Crystal	Space group	Case	Functional	Remark	Result	expt.
ScTl₂CsCl₆	R3̄, no. 148	-	r2SCAN+rVV10 shifted to the HSE06 gap	-	n_∞ 1.81; electronic contribution to the dielectric constant 3.29; refractive index at a wavelength of 589 nm 1.86; long-wavelength birefringence 0.003; Δn at 589 nm 0.003; Abbe coefficient 27	-
Au₄Lu	I4/mmm, no. 139	-	PBEsol	-	lowest zone-center optical phonon frequency (negative if imaginary) -39.94 cm-1	-
ZnAu₆Zr₂	C2/m, no. 12	-	r2SCAN	-	(ρλ)_max (worst transport axis) 28.4 ×10⁻¹⁶ Ω m²	-
Lu2V2O7	I-4m2	-	PBEsol	-	largest atom-resolved magnetic moment 0.77 μ_B; μ_0M_s 0.19 T; magnitude of the spin polarisation P at the Fermi energy 100 %; lowest energy among non-FM spin configurations, referenced to FM 16 meV per magnetic atom	Lu2V2O7 (Fd-3m): ordered moment 0.95 μB (powder, for V, 5 K, SQUID saturation moment per V); Lu2V2O7 (pyrochlore, Fd-3m): saturation moment per atom 0.169 μB (4.2 K)
NiRh2	Immm	-	r2SCAN	-	closest Rh–Rh contact distance 2.60 Å; nearest-neighbour Ni–Rh distance 2.62 Å	-
Cu₆Ag₂PtIr	Pm, no. 6	-	LDA	-	formation enthalpy 0.08 eV per atom	-
Sn₄SbAsSe₂	P2/m, no. 10	-	r2SCAN+rVV10	-	mean Bader atomic volume of tin 23.3 Å³; mean Bader atomic volume of antimony 30.8 Å³; mean Bader atomic volume of arsenic 27.3 Å³; mean Bader atomic volume of selenium 28.9 Å³	-
BiGaBa₃	C2/m, no. 12	-	r2SCAN+rVV10	-	closest Ga–Ga contact distance 2.87 Å; nearest-neighbour Ba–Ga distance 3.27 Å; nearest-neighbour Ba–Bi distance 3.53 Å; closest Ba–Ba contact distance 3.57 Å	-
PdHg₇Ag₁₆Ge₈S₃₂	P1, no. 1	-	r2SCANh	-	crystal density 5.49 g/cc; formation energy ΔE_cp relative to the most competing phases 19 meV per atom	-
ScCrNbO6	P-31c	-	r2SCAN+U	-	local magnetic moment on Cr 1.72 μ_B	-
(101̄0)-oriented GaInPt₄Y₂ surface	P3̄m1, no. 164	7.7 Å slab	HISS+SOC	-	calculated VBM–CBM gap 0.00 eV	-
AlIrTiCa	P4/nmm, no. 129	-	LAK	-	volume 17.8 Å³ per atom	-
double perovskite PtLa₂MgO₆	-	Cu replacing Mg, 1-in-4 replacement	r2SCAN	doubtful	calculated maximum gap around the Fermi energy 1.240 eV	-
InAg₅F₈	C2/m, no. 12	-	r2SCAN shifted to the HSE06 gap	-	refractive index for 589 nm light polarised parallel to the b-axis 1.73; n (λ = 589 nm, E nearly ⊥ bc) 1.76; 589 nm refractive index for polarization 5° off the c-axis 1.77	-
SiSbH	P3m1, no. 156	-	RPA@r2SCAN	-	formation enthalpy 0.16 eV per atom	-
HgPd₄Pm	F4̄3m, no. 216	-	r2SCAN, Reuss's bound at 300 K	-	Reuss bulk modulus K_R at room temperature (r2SCAN) 125.5 GPa	-
In₇Cu₂Sr₃	R3̄m, no. 166	-	r2SCAN	-	mean Bader atomic volume of strontium 21.5 Å³; mean Bader atomic volume of copper 18.4 Å³; mean Bader atomic volume of indium 29.2 Å³	-
In₂CaF₈	C2/m, no. 12	-	r2SCAN	-	net spin moment 0.00 Bohr magnetons per atom	-
Ga5N2PAs2	R3m	-	PET-OMat-S (machine-learned potential)	-	lowest zone-center optical phonon frequency (negative if imaginary) 45.07 cm-1	-
Sr₂PN₃	Cmce, no. 64	-	r2SCAN	-	static relative permittivity 15.1	-
Ba4Ti2IrO10	Cmce	-	r2SCAN shifted to the HSE06 gap	-	n_a(589 nm) 2.16; refractive index for 589 nm light polarised parallel to the b-axis 2.22; index of refraction along c at a wavelength of 589 nm 2.29	-
Mo₂LuRbO₈	P3̄m1, no. 164	-	r2SCAN	-	electron effective mass 1.70 m_0	-
Ga₄Rh₂NiLa	R3̄m, no. 166	-	r2SCAN	-	⟨q_Bader⟩(La) 1.46 e; ⟨q_Bader⟩(Ni) -0.15 e; ⟨q_Bader⟩(Rh) -0.99 e; ⟨q_Bader⟩(Ga) 0.17 e	-
Zr₅Si₂Bi	I4/mcm, no. 140	-	r2SCAN	-	volume 20.7 Å³ per atom	-